Crystal  Symmetry  System  Method  Remark  Result  measured
monoclinic RhIr2Pt2  C2/m, no. 12  -  r2SCAN meta-GGA  metallic, and in good metals electrons carry most of the heat  bulk/shear modulus ratio 2.03; longitudinal sound velocity 5.11 km/s; vt 2.78 km/s; Debye sound velocity vD 3.10 km/s; Debye temp. 379 K; minimum phonon thermal conductivity 1.0 W/(m K)  -
orthorhombic ScPd2Sn2  Pmmn, no. 59  -  r2SCAN meta-GGA  -  NN Pd–Sn separation 2.77 Å; NN Sc–Pd separation 2.77 Å  -
tetragonal SmAlGe  I4_1md, no. 109  p-type conduction  r2SCAN + spin-orbit coupling  The undoped crystal's own electrons and holes change the coefficient by 10 μV/K or more up to 10²⁰ per cm³ at 300 K, up to 10²⁰ at 600 K and up to 10²¹ at 900 K, and the second set's often at heavier doping and lower temperature too. Those values, of which some even have their sign reversed, hang on the overlap, and on giving electrons and holes the same relaxation time. r2SCAN can close a real gap. In the DFT code and without spin-orbit coupling, HSE06 gives these bands no gap  absolute Seebeck coefficient S(T = 900 K) at doping level N = 1e+18 cm⁻³ 3 uV/K; absolute Seebeck coefficient S(T = 900 K) at doping level N = 1e+19 cm⁻³ 6 uV/K; absolute Seebeck coefficient S(T = 900 K) at doping level N = 1e+20 cm⁻³ 30 uV/K; absolute Seebeck coefficient S(T = 900 K) at doping level N = 1e+21 cm⁻³ 84 uV/K  -
tetragonal ZnSnAsP  P-4, no. 81  (2+2) SL  r2SCAN meta-GGA  -  volume per atom 23.9 Å³/atom  -
Ni2Pd9Ag  P4/mmm  -  r2SCAN meta-GGA  -  volume per atom 14.6 Å³/atom  -
orthorhombic RaPbGe  Pnma, no. 62  -  r2SCAN meta-GGA  -  volume per atom 37.1 Å³/atom  -
tetragonal Rb2HCl  P4/mmm, no. 123  -  DFT-LDA  without LO-TO splitting  highest-frequency Γ mode without LO–TO splitting 415 cm⁻¹  -
cubic YPb3  Pm-3m, no. 221  -  optB88-vdW  -  B0 49 GPa  -
rhombohedral Pt6AgIn8  R-3, no. 148  -  r2SCAN meta-GGA  -  density of electronic states at εF 0.30 per eV per atom  -
HfTiMoPd  P4mm  (110) surface, 9.1 Å film  DFT (PBEsol)  -  DOS within ~0.2 eV of EF 1.049 states/eV per atom  -
monoclinic LaRhZn11  C2/m, no. 12  -  r2SCAN meta-GGA  -  L* (CIELAB colour) 83; CIELAB red-green coordinate a* -1; CIELAB b* (+ yellow, − blue) 1; C* 1  -
2H-WS2  P6_3/mmc, no. 194  -  r2SCAN + spin-orbit coupling  The undoped crystal's own electrons and holes change the coefficient by 10 μV/K or more up to 10¹⁸ per cm³ at 900 K, and the second set's often at heavier doping and lower temperature too. Those values hang on the gap, and on giving electrons and holes the same relaxation time. r2SCAN usually makes a gap too narrow. HSE06 gives these bands a gap of 1.60 eV  intrinsic Seebeck coefficient along the a axis at 900 K -113 uV/K  -
orthorhombic TaV6Ru5  Immm, no. 71  -  r2SCAN + spin-orbit coupling  -  magnetocrystalline anisotropy coefficient 0.11 MJ/m³; magnetocrystalline energy 0.018 meV per magnetic atom; spin-only magnetisation 0.14 T  -
V2Ru3Ir3  R-3m  1 + 1 superlattice  AM05  -  DOS within ~0.4 eV of EF 0.843 states/eV per atom  -
TiPdGe  Pnma  -  r2SCAN meta-GGA  -  volume per atom 15.5 Å³/atom  TiPdGe (P-62m): volume 15.52 Å³/atom (293 K, diffraction)
tetragonal RuBi4I2  I4/m, no. 87  n-type carriers  r2SCAN + spin-orbit coupling  The undoped crystal's own electrons and holes change the coefficient by 10 μV/K or more up to 10¹⁸ per cm³ at 600 K and up to 10¹⁹ at 900 K, and the second set's often at heavier doping and lower temperature too. Those values hang on the gap, and on giving electrons and holes the same relaxation time. r2SCAN usually makes a gap too narrow. HSE06 gives these bands a gap of 0.83 eV  absolute Seebeck coefficient S(T = 300 K) at doping level N = 1e+18 cm⁻³ -506 uV/K; absolute Seebeck coefficient S(T = 300 K) at doping level N = 1e+19 cm⁻³ -314 uV/K; absolute Seebeck coefficient S(T = 300 K) at doping level N = 1e+20 cm⁻³ -159 uV/K; absolute Seebeck coefficient S(T = 300 K) at doping level N = 1e+21 cm⁻³ -38 uV/K  -
orthorhombic La6RuAg5  Cmmm, no. 65  Ru-99 Mossbauer data  r2SCAN meta-GGA  -  isomer shift at Ru nuclei with respect to a metallic Ru absorber 0.15 mm/s; quadrupolar coupling constant at the Ru nucleus 0.15 mm/s; Vzz(Ru) 1.94 ×10²¹ V/m²; Ru quadrupolar asymmetry parameter ηQ 0.69  -
tetragonal Y2LuGaN  P4/mmm, no. 123  -  optB88-vdW  -  DOS within ~0.2 eV of EF 0.379 states/eV per atom  -
monoclinic Ga3P4  P2_1, no. 4  non-spin-polarized  r2SCAN+rVV10  -  E_f -0.41 eV/atom  -
MgZnSn2As4  I-4  -  vdW-DF2  -  frequency of the lowest Γ-point optical mode (negative values denote imaginary frequencies) 58.89 cm⁻¹  -
2H-WSe2  -  O_Se–Nb_W  HSE06 hybrid DFT  -  total magnetisation (charge state 0) 1 μ_B; total magnetisation (charge state -1) 0 μ_B  -
LiBa3Ti5Ta3O21  Cmc21  -  r2SCAN meta-GGA  -  shear modulus μ 83 GPa; Young's modulus 212 GPa  -
triclinic In2Cr3F8  P-1, no. 2  -  r2SCAN+U+rVV10  -  shear modulus μ 9.4 GPa; Young's modulus 23.7 GPa; Poisson ratio 0.26; density 4.08 g/cm³; bulk modulus B 15.3 GPa; universal anisotropy factor AU 2.3  -
orthorhombic IOF3  P2_12_12_1, no. 19  (010) face, F termination above F, I and O  r2SCAN+rVV10  -  outward shift δz of outer F atoms with respect to mid-slab -0.01 Å  -